At the r2SCAN+rVV10 level, K3La2HoTe6 (C2/m) shows an electric field gradient V_zz at La of 1.89 ×10²¹ V/m², an asymmetry parameter of the electric field gradient at La of 0.01, a modulus of the lanthanum nuclear quadrupole coupling e²Qq/h of 9.40 MHz and a highest pure quadrupole resonance frequency of lanthanum of 2.01 MHz.
According to G0W0@r2SCAN, plus r2SCAN's shift by spin-orbit coupling, beta-GeS2 (P2_1/c, #14) (on the r2SCAN+rVV10 structure) has a calculated bandgap energy of 4.10 eV. Measurements on GeS2 (phase not stated) find a band gap of 3.4 eV.
At the r2SCAN meta-GGA level, In1 Pd2 Zn2 (P4/mbm, #127) shows an ε_2^inter(0.5 eV) of 62, an ε_2^inter(0.75 eV) of 19, an ε_2^inter(1 eV) of 9.1, an ε_2^inter(1.25 eV) of 7.0, an ε_2^inter(1.5 eV) of 11 and an ε_2^inter(2 eV) of 17.
According to r2SCAN meta-GGA, Co2PtTe4 (Fd-3m) has an average Bader volume per Co atom of 12.3 Å3, an average Bader volume per Pt atom of 26.5 Å3 and an average Bader volume per Te atom of 26.0 Å3.
At the HSE06 hybrid DFT level, Ba1 Te2 (I4/mcm, #140) shows a calculated bandgap energy of 1.14 eV.
At the r2SCAN meta-GGA level, B2 Co1 Mn1 (Amm2, #38) shows an ε_2^inter(3 eV) of 12 and an ε_2^inter(5 eV) of 9.4.
At the HSE06 hybrid DFT level, Cd2AlIn3Se8 (R-3m) shows a calculated bandgap energy of 1.31 eV.
At the r2SCAN meta-GGA level, Y2Pt4Zn3 (Cmce) shows a plasma energy of 2.76 eV, a Fermi velocity v_F (rms) of 3.88 ×10⁵ m/s, a bulk resistivity × electron mean free path of 27.3 ×10⁻¹⁶ Ω m², a smallest intraband plasma frequency of 2.31 eV, a maximum plasma energy ħω_p of 2.98 eV and a product of resistivity and electron mean free path along the most favourable axis of 23.6 ×10⁻¹⁶ Ω m².
According to r2SCAN + SOC, hollandite TiO2 (I4/m, #87) has a spin splitting ΔE_VB of 0.00 meV, a VB spin-splitting coefficient α of 0.00 eV Å, a spin splitting Δ_CB of 0.00 meV and a conduction band spin splitting parameter α_c of 0.00 eV Å.
At the r2SCAN+U level, GaAlCr2O6 (R3) shows an elastic constant C11 of 418 GPa, an elastic constant C12 of 170 GPa, an elastic constant C13 of 148 GPa, an elastic constant C33 of 379 GPa, an elastic constant C44 of 127 GPa and an elastic constant C14 of 7.3 GPa.
According to DFT (PBEsol), Fe5 W1 (P-62m, #189) has a calculated bandgap energy of 0.00 eV.
According to HISS, Y2ScZn6Al6 (Fmmm) (+2.4% uniaxial strain along [001]) has a volume of 18.2 Å3/atom.
At the DFT (PBEsol) level, Br1 Cl3 K1 Pd1 Tl1 (Pm, #6) shows a static k value of 8.7.
At the MACE-MPA-0 (machine-learned potential) level, Cd1 Ga2 O4 (P-42m, #111) shows a volume of 14.7 Å3/atom.
At the mBEEF level, Br5 Cs2 K1 O1 Zr1 (I4mm, #107) shows a calculated minimum direct band gap of 3.402 eV.
At the r2SCAN meta-GGA level, F8 Na2 Rh1 (C2/m, #12) shows an electron effective mass m* of 47.00 m_e.
According to r2SCAN+rVV10 shifted to the HSE06 gap, Br6 Na1 O2 U2 (Immm, #71) has a static refractive index n(0) of 2.23, an electronic contribution to the dielectric constant of 4.99, a n(589 nm) of 1.74, a birefringence Δn at long wavelengths of 0.844 and an optical anisotropy Δn (589 nm) of 0.918.
At the r2SCAN+rVV10 level, the (001) surface of VO3 (C2/m) (ending in half a plane of O over half a plane of O and 2 O) shows a cleavage energy E_cl of 10.1 meV/Å², an occupied surface-state energy referenced to the valence band top of 0.11 eV and an isotropic surface stress f (tensile positive) of 0.1 N/m.
At the r2SCAN+U level, MgV2O4 (Cm) shows a volume of 10.7 Å3/atom. As measured, MgV2O4 (Fd-3m) has a volume of 10.66 Å³/atom (diffraction).
According to HSE06 hybrid DFT, Ba1 K1 N3 W1 (Cmce, #64) has a calculated bandgap energy of 3.05 eV.
At the r2SCAN+rVV10 level, C16H20Mo6N6O22Zn (P-1, #2) shows a net magnetic moment μ of 0.00 Bohr magnetons per atom.
According to r2SCAN meta-GGA, La6 Mo1 O12 (R-3, #148) (at 600 K) has a phonon thermal conductivity of 1.8 W/(m·K), a lattice thermal conductivity κ_l in the absence of isotopic disorder of 1.8 W/(m·K), a lattice thermal conductivity at a grain size of 100 nm of 1.6 W/(m·K), a thermal diffusivity of the lattice of 0.75 mm²/s, a constant-volume volumetric heat capacity ρc_v of 2.46 MJ/(m³ K) and a heat-capacity-weighted phonon–phonon linewidth in per cent of frequency of 7.4.
At the r2SCAN meta-GGA level, jarandolite CaB3O4(OH)3 shows an energy above hull (E_hull) of 0.0 meV per atom, an E_coh of 5.69 eV atom⁻¹ and a mass density of 2.57 g/cc.
According to r2SCAN+rVV10 shifted to the HSE06 gap, Se2 Y1 (Immm, #71) has a calculated absorption threshold measured from the band-gap energy of 0.77 eV, a direct absorption onset at α = 10 μm⁻¹ of 3.35 eV, a direct-transition absorption coefficient α(589 nm) of 1.9 per μm and a maximum theoretical PV efficiency for a 0.5-micrometer-thick absorber (direct absorption only) of 12.9 %.